Computed values

Crystal; Space group; System; Method; Remark; Result; measured
orthorhombic La2YRu; Cmcm, orthorhombic; -; r2SCAN; -; g(E_F) 0.73 per eV per atom; -
(110)-oriented orthorhombic Cs2CdPb surface; Cmcm, orthorhombic; -; r2SCAN+rVV10; -; surface formation energy 0.3 J/m2; -
orthorhombic Ba4PI5; Immm, orthorhombic; -; HSE06; -; calculated bandgap energy 2.3 eV; -
tetragonal TaFeCo2; P4/mmm, tetragonal; -; r2SCAN; -; "orbital-resolved DOS at E_F for Ta 5d (eV⁻¹ per Ta atom) 0.21; orbital-resolved DOS at E_F for Fe 3d (eV⁻¹ per Fe atom) 0.82; orbital-resolved DOS at E_F for Co 3d (eV⁻¹ per Co atom) 0.62"; -
monoclinic SrBiO3; -; p-type conduction; HSE06 + spin-orbit coupling; -; "thermopower at 600 K for a doping level of 1e+18 cm⁻³ 704 μV/K; thermopower at 600 K for a doping level of 1e+19 cm⁻³ 506 μV/K; thermopower at 600 K for a doping level of 1e+20 cm⁻³ 308 μV/K; thermopower at 600 K for a doping level of 1e+21 cm⁻³ 120 μV/K"; -
trigonal InGa5Bi6; P3m1, trigonal; at a pressure of 8 GPa; optPBE-vdW; without LO-TO splitting; maximum zone-center phonon frequency (no LO-TO splitting) 210 1/cm; -
tetragonal SnSe; I4mm, tetragonal; -; HSE06; -; calculated smallest direct gap 0.29 eV; SnSe (orthorhombic layered Pmcn, Pnma): smallest direct gap = 1.05 eV (300 K, polarised white-light reflection/transmission)
triclinic MnH10C8O12; P-1, triclinic; -; r2SCAN+U+rVV10; -; effective mass of electrons 3.20 mₑ; -
monoclinic Ba2Y3Te6; C2/m, monoclinic; -; r2SCAN+rVV10; -; ΔE_f -1.8 eV atom⁻¹; -
Os/CdS (0001) interface; -; -; r2SCAN; -; areal energy density of the interface 1.75 J/m2; -
monoclinic Ti4Ta2C3P3; C2/c, monoclinic; -; r2SCAN; -; calculated bandgap energy 0.0 eV; -
orthorhombic Ti2GaB2; Cmmm, orthorhombic; -; r2SCAN; -; "imaginary part of the dielectric constant due to interband transitions at 3 eV 16; imaginary part of the dielectric constant due to interband transitions at 5 eV 13"; -
orthorhombic Mn2InO5; Cmcm, orthorhombic; -; r2SCAN+U; -; "closest Mn–O contact distance 1.86 Å; closest In–O contact distance 2.08 Å"; -
non-crystalline O-La-Si (18.2 at.% La and 18.2 at.% Si, balance O); -; Si vacancy defect, site average; HSE06; "this method missed its lab check; a learned potential made the glass"; "unrelaxed charge transition level from E_VBM, -3 → -4 in the -3 geometry 4.28 eV; vertical trap depth below the conduction band edge for q = -3 → -4 1.55 eV; unrelaxed charge transition level from E_VBM, -4 → -3 in the -4 geometry 0.90 eV; vertical trap depth below the conduction band edge for q = -4 → -3 5.03 eV"; -
orthorhombic Y7Cu2Te2; Imm2, orthorhombic; -; r2SCAN; -; "C11 100 GPa; C12 43.9 GPa; C13 37.2 GPa; C22 106 GPa; C23 41.6 GPa; C33 91.1 GPa"; -
monoclinic Cu6Sn5 (100)/orthorhombic perovskite BaTiO3 (010); -; -; r2SCAN+rVV10; -; "closest atomic contact across the interface 1.94 Å; interface dipole barrier 0.91 eV"; -